Computed values

Compound & Symmetry & Theory & Remark & Ratio of bulk modulus to shear modulus & Longitudinal wave velocity [km s⁻¹] & Shear-wave speed c$_s$ [km s⁻¹] & v$_m$ [km s⁻¹] & Characteristic Debye temperature Θ [K] & Minimal lattice thermal conductivity (k$_{min}$) [W m⁻¹ K⁻¹] & expt. \\
\hline
SrYBi intermetallic & I4/mmm, No. 139 & r²SCAN+rVV10 & metallic, and in good metals electrons carry most of the heat & 1.63 & 3.39 & 1.97 & 2.18 & 200 & 0.38 & - \\
Pd6GaAl & Cmmm & r2SCAN meta-GGA & metallic, and in good metals electrons carry most of the heat & 2.87 & 4.91 & 2.40 & 2.69 & 327 & 0.90 & - \\
CoPd6Zn & P4/mmm & r2SCAN meta-GGA & metallic, and in good metals electrons carry most of the heat & 3.55 & 4.64 & 2.10 & 2.37 & 290 & 0.83 & - \\
calcium rhodium nitride (Ca$_6$Rh$_2$N) & P2$_1$/c, No. 14 & r2SCAN meta-GGA & metallic, and in good metals electrons carry most of the heat & 2.15 & 4.44 & 2.38 & 2.66 & 270 & 0.60 & - \\
lanthanum copper silicide (La$_3$Cu$_2$Si$_4$) & C2/m, No. 12 & r2SCAN meta-GGA & metallic, and in good metals electrons carry most of the heat & 1.48 & 5.54 & 3.31 & 3.66 & 392 & 0.87 & - \\
potassium beryllium fluoride (K$_3$BeF$_5$) & I4/mcm, No. 140 & r2SCAN meta-GGA & - & 1.78 & 4.83 & 2.74 & 3.04 & 368 & 0.94 & - \\
silver copper sulfide & Cmcm, No. 63 & r2SCAN meta-GGA & - & 3.10 & 3.45 & 1.64 & 1.84 & 208 & 0.54 & - \\
Zr$_5$Ga intermetallic & Cmmm, No. 65 & r2SCAN meta-GGA & metallic, and in good metals electrons carry most of the heat & 2.95 & 4.60 & 2.22 & 2.50 & 268 & 0.65 & - \\
lanthanum hafnium oxynitride & I2$_1$2$_1$2$_1$, No. 24 & r2SCAN meta-GGA & - & 1.86 & 6.06 & 3.39 & 3.77 & 467 & 1.2 & - \\
Ag2CdSiSe3S & Cm & r²SCAN+rVV10 & - & 4.02 & 3.72 & 1.61 & 1.81 & 186 & 0.46 & - \\
calcium titanium iridium silicide (CaTiIr$_2$Si) & I$\bar{4}$m2, No. 119 & r2SCAN meta-GGA & metallic, and in good metals electrons carry most of the heat & 3.87 & 4.61 & 2.02 & 2.28 & 260 & 0.70 & - \\
scheelite-type barium molybdate & I4$_1$/a, No. 88 & r2SCAN meta-GGA & - & 2.47 & 4.46 & 2.29 & 2.56 & 298 & 0.77 & Debye temperature = 295 K (calorimetric, relaxation calorimetry at very low temperatures) \\
ZrNb3In2C2 & P3m1 & r2SCAN meta-GGA & metallic, and in good metals electrons carry most of the heat & 1.60 & 6.08 & 3.55 & 3.94 & 462 & 1.1 & - \\
iridium germanide (IrGe$_2$) & C2/m, No. 12 & r2SCAN meta-GGA & metallic, and in good metals electrons carry most of the heat & 2.09 & 4.83 & 2.61 & 2.92 & 342 & 0.87 & - \\
C$_6$H$_4$PbS$_2$ & P2$_1$/c, No. 14 & r²SCAN+rVV10 & - & 3.20 & 3.50 & 1.64 & 1.85 & 235 & 0.69 & - \\
strontium magnesium germanide (SrMgGe$_3$) & Cmcm, No. 63 & r2SCAN meta-GGA & metallic, and in good metals electrons carry most of the heat & 2.09 & 4.19 & 2.27 & 2.53 & 263 & 0.59 & - \\
ZnZr4N2S & P-6m2 & r2SCAN meta-GGA & metallic, and in good metals electrons carry most of the heat & 1.71 & 6.51 & 3.73 & 4.15 & 495 & 1.2 & - \\
Ni$_5$GeSb & P4/mmm, No. 123 & r2SCAN meta-GGA & metallic, and in good metals electrons carry most of the heat & 2.71 & 5.36 & 2.67 & 2.99 & 379 & 1.1 & - \\
LaMg11Pt & C2/m & r2SCAN meta-GGA & metallic, and in good metals electrons carry most of the heat & 1.71 & 4.98 & 2.85 & 3.17 & 334 & 0.75 & - \\
pentacopper silicide & Cm, No. 8 & r2SCAN meta-GGA & metallic, and in good metals electrons carry most of the heat & 3.09 & 5.30 & 2.52 & 2.84 & 373 & 1.1 & - \\
C13H21NaO4 & P1 & r²SCAN+rVV10 & - & 2.03 & 3.85 & 2.10 & 2.34 & 338 & 1.1 & - \\
monoclinic sodium vanadyl phosphate & - & r²SCAN+U & - & 1.65 & 7.18 & 4.16 & 4.62 & 618 & 1.7 & - \\
Mn2Co3Ge & Cmmm & r2SCAN meta-GGA & metallic, and in good metals electrons carry most of the heat & 1.67 & 6.11 & 3.52 & 3.91 & 514 & 1.4 & - \\
ErPdSn intermetallic & Pnma, No. 62 & r2SCAN meta-GGA & metallic, and in good metals electrons carry most of the heat & 2.58 & 3.96 & 2.00 & 2.24 & 240 & 0.57 & - \\
MgSeO$_3$·2H$_2$O & P2$_1$/c, No. 14 & r2SCAN meta-GGA & - & 1.81 & 5.43 & 3.06 & 3.41 & 476 & 1.4 & - \\
ZrHfAs$_2$Se$_2$ & Imm2, No. 44 & r2SCAN meta-GGA & metallic, and in good metals electrons carry most of the heat & 1.46 & 4.99 & 2.99 & 3.30 & 360 & 0.82 & - \\
Sr$_2$BO$_3$Br & P$\bar{3}$m1, No. 164 & r2SCAN meta-GGA & - & 1.83 & 4.79 & 2.70 & 3.00 & 340 & 0.82 & - \\
Ca8Sn2Ge & C2/m & r2SCAN meta-GGA & metallic, and in good metals electrons carry most of the heat & 1.78 & 4.06 & 2.30 & 2.56 & 239 & 0.47 & - \\
NbSe2Cl2 & P-1 & r²SCAN+rVV10 & - & 1.73 & 3.44 & 1.96 & 2.18 & 226 & 0.50 & - \\
ReNaH$_2$Cl$_8$ & P$\bar{1}$, No. 2 & r²SCAN+rVV10 & - & 2.21 & 2.57 & 1.36 & 1.52 & 160 & 0.37 & - \\
C$_{12}$H$_{12}$NO$_2$P & P2$_1$, No. 4 & r²SCAN+rVV10 & - & 1.82 & 3.77 & 2.12 & 2.36 & 330 & 0.98 & - \\
calcium nickel zinc phosphide (Ca$_3$Ni$_2$Zn$_2$P$_4$) & P$\bar{3}$m1, No. 164 & r2SCAN meta-GGA & metallic, and in good metals electrons carry most of the heat & 1.71 & 6.06 & 3.47 & 3.86 & 437 & 1.0 & - \\